AgBa3Sb2O9 [P-3m1], 121Sb nuclear gamma resonance (NGR) spectrum / r²SCAN / Sb IS vs. InSb: 6.95 mm/s / nuclear quadrupole coupling constant of antimony: -2.01 mm/s / V_zz(Sb): 4.58 ×10²¹ V/m² / Sb quadrupolar asymmetry parameter η_Q: 0.00
PtNiCo2 [Cmcm] / r²SCAN / calculated density: 12.86 g/cm3 / formation energy with respect to competing phases: -9 meV/atom / cohesive energy per atom: 5.06 eV atom⁻¹ / D(E_F): 0.61 per eV per atom
InAl2GaBP5 [Cm] / PBEsol (remark: doubtful: the gap is so narrow that the bands may be inverted) / harmonic average of the effective mass of holes over crystal directions: 0.290 m_0
UCaNa2S4 [I-4m2] / r²SCAN / net spin moment: 0.0 Bohr magnetons per atom
Cu2ZnSiTe2S2 [C2] / r²SCAN / C11: 112 GPa / C12: 56.2 GPa / C13: 43.0 GPa / C22: 95.7 GPa / C23: 55.5 GPa / C33: 107 GPa
Ir4LaB4 [P42/n], P incorporated on the B sublattice (P_B), 1 in every 16 substituted / SG4 (remark: doubtful: it includes the strain energy of another functional's geometry) / substitution energy: 0.6 eV
orthorhombic BaPbO3(121) with a cubic Au(100) overlayer / r²SCAN+rVV10 / shortest nearest-neighbor distance across the interface: 2.11 angstrom / interface dipole potential: -0.420 eV
dimorphite (As4S3) / vdW-DF3-opt2 / average volume per atom: 26 A^3/atom; vs experiment: volume = 26.08 Å³/atom (diffraction)
PtBaSb(10-10) surface [P-6m2], top layer a half-occupied layer of Ba, then Sb / r²SCAN+rVV10 / vacuum work function: 2.7 eV
VBaO3Cl [Pnma], p-type carriers / HSE06+SOC / thermopower at 300 K for a doping level of 1e+18 cm⁻³: 721 uV/K / thermopower at 300 K for a doping level of 1e+19 cm⁻³: 522 uV/K / thermopower at 300 K for a doping level of 1e+20 cm⁻³: 323 uV/K / thermopower at 300 K for a doping level of 1e+21 cm⁻³: 121 uV/K
Mg5VO6 [C2/m] / r²SCAN+U / net spin moment: 0.0 Bohr magnetons per atom
Zr2Fe2Al [Cmmm] / r²SCAN / modulus of elasticity in shear: 55.2 GPa / elastic modulus (E): 143 GPa / Poisson coefficient: 0.30 / calculated density: 6.23 g/cm3 / inverse volume compressibility: 118 GPa / universal anisotropy index A^U: 1.5